Simulation summary

r²SCAN+rVV10 predicts that glassy (SnO₂)₀.₇₂₆(In₂O₃)₀.₁₁₇(ZnO)₀.₁₅₆ (remark: a learned potential made the glass) has a c_v (harmonic, 100 K) of 0.163 J g⁻¹ K⁻¹, a c_v (harmonic, 150 K) of 0.241 J g⁻¹ K⁻¹, a c_v (harmonic, 200 K) of 0.301 J g⁻¹ K⁻¹, a c_v (harmonic, 250 K) of 0.347 J g⁻¹ K⁻¹, a c_v (harmonic, 300 K) of 0.380 J g⁻¹ K⁻¹ and a c_v (harmonic, 400 K) of 0.421 J g⁻¹ K⁻¹.
PBE0 predicts that beryllium orthosilicate (Be₂SiO₄) in R3̄ has a theoretical smallest valence-to-conduction band separation at the same k-point of 8.73 eV. Experiment gives it a band gap of 8.5 eV (single crystal, 300 K, estimate from VUV reflection and luminescence excitation spectra).
HSE06 gives a (100)-oriented slab of InPd₇ (~8 Å thick, outermost In replaced by Al) a theoretical band gap of 0.0 eV.
r²SCAN+rVV10 with HSE06 band edges predicts that Zn on Sn's site in ZnSnSb2 in I-42d (in the growth that favours it most) (remark: further charges may be stable) has a defect formation energy at mid-gap of 0.18 eV.
HSE06 predicts that the point defect Ta_Zr in 1T-zirconium disulphide (remark: further charges may be stable) has a (+1/0) CTL above the VBM of 1.31 eV and a donor ionization energy (+1/0) of 0.36 eV.
BEEF-vdW predicts that BaMgAu2Zn in F222 (F222 order) (remark: doubtful: it includes the strain energy of another functional's geometry) has a total-energy difference E − E(ordered I4̄m2) of 3.685 meV/atom.
r2SCAN predicts that Fe₁₆SiC₄ in C2/m has a magnetic polarization J of 2.13 T and a spin polarization ratio at the Fermi level of -24 %.
r2SCAN gives SrAl2O4 in Ama2 a centre wavenumber of the strongest Raman band of 466 cm^-1, a % of total integrated Raman intensity in the dominant peak of 41, a scattering efficiency of the strongest Raman line of 24 ×10⁻⁹ per cm per sr, a differential Raman cross section per unit volume summed over all lines of 59 ×10⁻⁹ per cm per sr and a Tr(ε_∞)/3 of 2.75.